Simulation summary

We ran DFT-r2SCAN on the (001) surface of Na2TiGeO5 in P4/nmm (ending in half a plane of Na over O, from the bulk band edges) and found that its surface electron affinity χ is -0.2 eV. We ran DFT-r2SCAN on Ir<sub>3</sub>NiZr<sub>2</sub>Si<sub>4</sub> in P-4m2 and found that its shear modulus G is 61.1 GPa, its elastic modulus (E) is 167 GPa, its Poisson ratio is 0.37, its ρ is 10.1 g cm⁻³, its bulk modulus (K) is 206 GPa and its universal anisotropy index A^U is 0.82. We ran DFT-r2SCAN on AlZn<sub>4</sub>Ag<sub>4</sub> in I4/mmm and found that its average Bader charge of Ag is -0.43 e, its average Bader charge of Zn is 0.14 e and its average Bader charge of Al is 1.19 e. We ran r2SCAN+rVV10 on GaCa<sub>2</sub>GeAs in P2<sub>1</sub>/m and found that its interband ε<sub>2</sub> at 0.5 eV is 0.01, its interband ε<sub>2</sub> at 0.75 eV is 0.08, its interband ε<sub>2</sub> at 1 eV is 5.6, its interband ε<sub>2</sub> at 1.25 eV is 12, its interband ε<sub>2</sub> at 1.5 eV is 12 and its interband ε<sub>2</sub> at 2 eV is 14. When C<sub>12</sub>H<sub>22</sub>Cl<sub>2</sub>CoN<sub>2</sub>O<sub>12</sub> in P-1 is calculated with r2SCAN+U+rVV10, the first-neighbor distance r(H–O) is 0.98 Å, the first-neighbor distance r(H–C) is 1.08 Å, the first-neighbor distance r(C–O) is 1.25 Å, the first-neighbor distance r(N–C) is 1.32 Å, the distance between nearest carbon atoms is 1.38 Å and the first-neighbor distance r(C–Cl) is 1.73 Å. We ran DFT-HSE06 on Bi<sub>3</sub>Ba<sub>5</sub>O in I4/mcm and found that its calculated min. direct gap is 0.44 eV. When TlTbCdCl6 in P-31c is calculated with r2SCAN+rVV10, the V/N is 30 Å^3/atom. When a (0001)-oriented GdCsS<sub>2</sub> surface in R-3m (terminated by a half layer of Cs over S, from the bulk band edges) is calculated with r2SCAN+rVV10, the surface ionization potential (IP) is 2.0 eV. We ran r2SCAN+rVV10 shifted to the HSE06 gap on C<sub>24</sub>H<sub>32</sub>N<sub>2</sub>O<sub>4</sub> in P-1 and found that its refractive index n for 589 nm light polarised at 32° to the c axis is 1.54, its refractive index at 589 nm nearly parallel to a* is 1.87 and its RI at 589 nm (vibration direction 33° from b) is 1.98. We ran DFT-r2SCAN on Fr<sub>3</sub>B<sub>12</sub>H<sub>12</sub>I in R-3m and found that its formation energy relative to the convex hull is 0.0 meV atom⁻¹, its ρ is 3.73 g cm⁻³ and its heat of formation with spin-orbit effects included is -0.508 eV atom⁻¹. When interstitial Al in Al<sub>2</sub>Ca<sub>3</sub>P<sub>4</sub> in C2/c is calculated with r2SCAN with HSE06 band edges, the trap level E<sub>t</sub> − E<sub>v</sub> (0/−1) is 1.80 eV and the trap depth E<sub>c</sub> − E<sub>t</sub> (0/−1) is 0.13 eV. We ran DFT-r2SCAN on Rb<sub>2</sub>K<sub>2</sub>CsF<sub>5</sub> in C2/m and found that its wavenumber of the lowest-lying optical phonon at the Brillouin zone centre (negative if imaginary) is 47.90 cm-1, its mean electronic dielectric constant ε<sub>∞</sub> is 2.066 and its static refractive index n(0) averaged over directions is 1.438. When MnZnAg<sub>2</sub>O<sub>4</sub> in P2/m is calculated with r2SCAN+U, the EFG tensor eigenvalue V<sub>zz</sub> for Zn is 6.11 ×10²¹ V/m², the η<sub>Q</sub>(Zn) is 0.16, the magnitude of e²qQ/h at the Zn site is 18.0 MHz, the maximum zinc nuclear quadrupole resonance (NQR) frequency is 5.38 MHz, the EFG tensor eigenvalue V<sub>zz</sub> for Mn is -4.57 ×10²¹ V/m² and the η<sub>Q</sub>(Mn) is 0.75. We ran DFT (LDA) on CdSiN2 in I-42d and found that its V/N is 12 Å^3/atom. When AgCa<sub>2</sub>Ge<sub>2</sub> in P4/mbm is calculated with DFT-r2SCAN, the calculated electronic band gap is 0.0 eV. When ZnMg<sub>5</sub>Te<sub>6</sub> in P31m is calculated with PET-OMat-S+D3(BJ) (machine-learned potential), the isotropic average of the lattice thermal conductivity tensor at 300 K is 5.568 W/(m·K), the lattice contribution to the thermal conductivity normal to the c axis at 300 K is 5.240 W/(m·K), the lattice thermal conductivity κ<sub>L</sub> along c at 300 K is 6.223 W/(m·K) and the isotopically pure lattice thermal conductivity κ<sub>pure</sub> at 300 K, averaged over x, y and z is 5.697 W/(m·K). When Al<sub>3</sub>PtHf<sub>2</sub> in R-3m is calculated with DFT-r2SCAN, the Drude plasma energy ħΩ_p is 2.48 eV, the √⟨v_F²⟩ is 3.45 ×10⁵ m/s, the ρ<sub>0λ</sub> product is 29.8 ×10⁻¹⁶ Ω m², the minimum plasma energy ħω_p is 2.04 eV, the maximum plasma frequency is 2.67 eV and the resistivity–mean free path product along the best axis is 26.4 ×10⁻¹⁶ Ω m². We ran r2SCAN with HSE06 band edges on O substituting for P in Na<sub>3</sub>BP<sub>2</sub> in P2<sub>1</sub>/c (lattice site 4e (0.0, 0.72, 0.36), growth environment where the defect forms most readily) and found that its charge-state +1 formation energy (E<sub>F</sub> at the VB maximum) is -0.53 eV and its charge-state -1 formation energy (E<sub>F</sub> at the VB maximum) is 3.64 eV. When MnBa<sub>2</sub>TeO<sub>6</sub> in I4/mmm is calculated with DFT-PBEsol (remark: not the ground state), the net magnetization is 0.5 μB per atom. When a (110)-oriented Cu<sub>3</sub>SbTe<sub>4</sub> surface in Pmn2<sub>1</sub> (film thickness 11.1 Å) is calculated with DFT-PBEsol, the density of states N(E) averaged over approximately E<sub>F</sub> ± 0.2 eV is 0.558 states/eV per atom. We ran r2SCAN+rVV10 on SnCa<sub>5</sub>Te<sub>6</sub> in C2/m (for T = 300 K) and found that its median free path ℓ of the phonons that carry heat is 55 nm, its median phonon group velocity (heat-carrying modes) is 1.9 km/s and its median phonon scattering time for heat-carrying modes is 25 ps. We ran DFT-r2SCAN on zircon (ZrSiO<sub>4</sub>) and found that its ab-plane effective electron mass is 2.5 m0 and its electron mass parallel to the c-axis is 11 m0. Experimentally, unstrained Cs2UO2Cl4 (C2/m) has a highest zone-centre phonon of 922 cm⁻¹ (infrared spectroscopy). We ran DFT-PBEsol on Cs2UO2Cl4 in C2/m (+4.5% biaxial strain in the (010) plane, other dimensions held) (remark: without LO-TO splitting) and found that its highest Γ-point phonon frequency is 885 cm-1. We ran DFT-r2SCAN on ZnYGe in P6<sub>3</sub>/mmc and found that its formation energy is -0.8 eV atom⁻¹. We ran r2SCAN with spin–orbit coupling on TlNa<sub>5</sub>F<sub>6</sub> in C2/m and found that its valence-band spin-splitting energy is 0.00 meV, its spin-splitting parameter α of the valence band is 0.00 eV Å, its conduction-band spin splitting Δ<sub>c</sub> is 0.00 meV and its CB spin-splitting coefficient α is 0.00 eV Å. When Y2Pt4ZnAl3 in P-4m2 is calculated with DFT-r2SCAN, the mean Bader basin volume V<sub>Bader</sub> of Y is 15.4 Å^3, the mean Bader basin volume V<sub>Bader</sub> of Pt is 29.0 Å^3, the mean Bader basin volume V<sub>Bader</sub> of Zn is 13.8 Å^3 and the mean Bader basin volume V<sub>Bader</sub> of Al is 7.0 Å^3. When In<sub>2</sub>IrLa in Cmcm is calculated with DFT-r2SCAN, the ρ is 9.97 g cm⁻³, the signed distance to the hull of all other phases (positive above) is -10 meV atom⁻¹, the cohesion energy is 4.66 eV atom⁻¹ and the total DOS at the Fermi energy is 0.45 per eV per atom. We ran DFT-HSE06 on NpRb<sub>3</sub>Cl<sub>7</sub> in Cm and found that its calculated electronic band gap is 3.0 eV. We ran DFT-r2SCAN on AuAgF<sub>4</sub> in I4/mcm and found that its high-frequency dielectric constant is 4.06, its ionic part of the relative permittivity is 1.94, its index of refraction (n) is 2.02, its Δn is 0.242, its R (below E<sub>g</sub>) is 0.113 and its electronic dipole polarizability is 10.6 Å³ per formula unit. When a neutral Au-site vacancy in HfAu<sub>3</sub>NaTe<sub>4</sub> in P-43m (pure-element reservoirs, 36-atom supercell) is calculated with GAM, the defect formation energy is 0.4 eV. When a neutral Te-site vacancy (site 8 of 8) in Pd<sub>3</sub>Ti<sub>2</sub>Te<sub>8</sub>Se<sub>2</sub> in P3m1 (pure-element reservoirs, 45-atom supercell) is calculated with optB88-vdW (remark: doubtful: it includes the strain energy of another functional's geometry), the defect formation energy is 1.6 eV. We ran DFT-r2SCAN on Co<sub>2</sub>La in R3m and found that its net magnetization is 0.0 μB per atom.